1. BiAm3Ru4O14 (R-3m): r2SCAN meta-GGA local magnetic moment on Am 5.22 μ_B
2. Pd4Cu3Te (Fmmm): r2SCAN meta-GGA CIELAB lightness 81, a* (CIELAB colour) -1, b* (CIELAB color) 8, C* (CIELAB color) 8
3. Hf2AlN MAX phase: Boltzmann equation in the hybrid HSE06 ratio of coherences' conductivity κC to total lattice thermal conductivity at 300 K (Boltzmann equation, HSE06) 0.18 %, mode-averaged relative phonon linewidth ⟨Γ/ω⟩ (HSE06 + BTE, 300 K) 0.55 %
4. Co2PtAl3 (P-3m1), (11-20) surface: r2SCAN meta-GGA WF 4.9 eV
5. SeO2 (Pmc21): r²SCAN+D3(BJ) lowest zone-center optical phonon frequency (negative if imaginary) 45.87 cm^-1
6. Rb2Li2PaSe4 (C2/m): r²SCAN+rVV10 E above hull 0.0 meV per atom, cohesive energy of the solid 4.09 eV atom⁻¹, calculated density 4.89 g/cm3, spin-orbit-corrected formation energy per atom -1.585 eV atom⁻¹
7. Ba2ZnO2ClBr (I4mm): HSE06+BSE binding energy of the first direct exciton 0.613 eV, photon energy of the first optically allowed exciton resonance 3.610 eV, real part of the complex refractive index at 589 nm with excitonic effects 2.044
8. CoMn(PO4)2 (P21/m): r²SCAN+U electron DOS mass mde 3.1 m_e, effective conduction band density of states (300 K) 1.4e+20 per cm³, energy separation to the next conduction band of the same spin 0.00 eV, hole effective mass mp* 1.5 m_e, hole density-of-states effective mass 2.7 m_e, Nv at 300 K 1.1e+20 per cm³
9. FrMnAlF6 (Imma): r²SCAN+U electron effective mass along a 0.45 m_e, electron effective mass along c 0.46 m_e, electron effective mass along [010] 0.46 m_e
10. Mg3ZnO4 (Pmmm), at 12 GPa: BLYP computed Eg^dir 3.757 eV
11. wolframite-type ScNbO4 (P2/c): B3LYP computed Eg^dir 5.442 eV; vs experiment: band gap 4.8 eV (monoclinic wolframite-type, powder, UV-vis diffuse reflectance)
12. AlTa3S6 (P63/mcm): r2SCAN meta-GGA CIELAB lightness 68, a* (CIELAB colour) 0.00, b* (CIELAB color) -2, C* (CIELAB color) 2